crystal & symmetry & system & theory & remark & result & observed \\
\hline
CsH5P2O6 & C2/c & - & r2SCAN meta-GGA & - & energy above hull (E_hull) 19 meV/atom; cohesive energy 4.16 eV/atom; ρ 2.62 g cm⁻³ & - \\
Cm3CdO4 & R-3m & - & HISS & - & maximum local spin moment 6.588 Bohr magnetons & - \\
strontium disulfide (SrS2) & I4/mcm & (112) face, terminated by S over Sr2S2, from the bulk band edges & r2SCAN meta-GGA & - & valence band maximum below the vacuum level 4.00 eV & - \\
P63/mmc C(0001) on C2/c Y2SiO5(20-1) & - & - & r2SCAN+rVV10 & - & minimum atom–atom distance between film and substrate 2.68 Å; interface dipole Δ -0.499 eV & - \\
PAt3 & R-3 & - & vdW-DF2 & doubtful: it relaxed to a cell whose proportions differ from the given one's by over 8% & compression modulus 8 GPa & - \\
C4H4Br2 & P-1 & - & GW (G0W0 from r2SCAN) & - & calculated smallest valence-to-conduction band gap at the same k-point 5.530 eV & - \\
Bi2GeO5 & Cmc2_1 & O self-interstitial, at the defect's most favorable μ limit & r2SCAN with HSE06 band edges & further charges may be stable & formation energy (charge -2, Fermi level at VBM) 5.11 eV & - \\
GaInMg2Sr & Fmm2 & - & DFT-LDA & - & electronic density of states near the Fermi level (within about 0.4 eV) 0.483 states/eV per atom & - \\
IrNb3S8 & C2/m & 193Ir Mössbauer spectrum & r2SCAN+rVV10 & - & Ir Mössbauer shift δ (w.r.t. Ir metal) -1.24 mm/s & - \\
Mn5VTi2B2 & P4/mbm & - & r2SCAN meta-GGA & - & magnetic moment on the titanium atom -0.58 Bohr magnetons; magnetic moment on the vanadium atom -1.40 Bohr magnetons; magnetic moment on the boron atom -0.17 Bohr magnetons & - \\
In4PtRh & P4/mmm & - & r2SCAN meta-GGA & - & minimum rhodium–indium bond distance d_min 2.74 Å; minimum platinum–indium bond distance d_min 2.77 Å & - \\
La3P2 & R-3m & - & r2SCAN+rVV10 & - & electric field gradient (EFG) Vzz at phosphorus nuclei 0.41 ×10²¹ V/m²; electric field gradient asymmetry η at the phosphorus nucleus 0.00 & - \\
yttrium oxyorthogermanate (Y2GeO5) & C2/c & - & r2SCAN meta-GGA & - & u_rms(O) along a at 298 K 0.096 Å; rms displacement u_rms of O along [010] at T = 298 K 0.095 Å; rms displacement of O along c at 298 K 0.100 Å & - \\
VSeCl & I-4m2 & - & r2SCAN meta-GGA & - & modulus of rigidity (G) 23 GPa; Young's modulus (Y) 57 GPa & - \\
Sr4PdAu3 & Pmm2 & - & r2SCAN meta-GGA & - & D(EF) with spin-orbit interaction 0.52 per eV per atom & - \\
NiSr4 & Pm-3m & - & r2SCAN meta-GGA & - & magnetization M 0.00 μ_B/atom & - \\
RaTiP2O8 & C2/m & - & r2SCAN meta-GGA & - & electron effective mass for density of states calculations 5.0 m0; effective density of states at the conduction band edge at room temperature 2.8e+20 cm^-3; energy separation between the two lowest conduction bands 0.17 eV; valence-band hole effective mass 2.7 m0; density-of-states mass md* for holes 4.1 m0; 300 K effective density of valence-band states NV 2.1e+20 cm^-3 & - \\
Ce4PaO10 & I4/mmm & - & HSE06 hybrid DFT & - & calculated energy gap for one spin direction 3.55 eV & - \\
C13H12N2O2 & P-1 & - & r2SCAN+rVV10 & - & atomic volume 9.1 Å^3/atom & volume 10.06 Å³/atom (298 K, diffraction) \\
Ni3InTe2 & I4/mmm & - & r2SCAN meta-GGA & - & imaginary dielectric function ε2 (interband only) at 3 eV 10; imaginary dielectric function ε2 (interband only) at 5 eV 6.3 & - \\
calcium metavanadate (CaV2O6) & C222 & - & r2SCAN meta-GGA & - & electron effective mass 4.20 m0 & - \\
NbCs2SeS2 & C2/m & - & r2SCAN+rVV10 shifted to the HSE06 gap & - & calculated onset–gap separation (E_onset − E_gap) 0.27 eV; E_onset (direct absorption, α = 10/μm) 3.49 eV; α_direct at λ = 589 nm 1.3 per μm; ideal solar cell efficiency for a 0.5 μm thick absorber with direct absorption only 13.1 % & - \\
Ti3P-type Ta3Ge & - & 600 K & r2SCAN meta-GGA & metallic, and in good metals electrons carry most of the heat; the lattice part leaves out scattering by electrons, so may be too high & lattice thermal conductivity κL 3.6 W/mK; kL (no isotope scattering) 3.6 W/mK; lattice thermal conductivity at a crystallite size of 100 nm 2.5 W/mK; phonon thermal diffusivity 1.5 mm²/s; ρc_v 2.37 MJ/(m³ K); heat-capacity-weighted phonon–phonon linewidth in per cent of frequency 1.1 & - \\
Bi2AuCs5 & R-3m & - & r2SCAN + SOC & - & spin splitting ΔEVB 0.00 meV; valence-band spin-splitting coefficient α 0.00 eV Å; conduction band spin-splitting energy 0.00 meV; conduction-band spin-splitting coefficient α 0.00 eV Å & - \\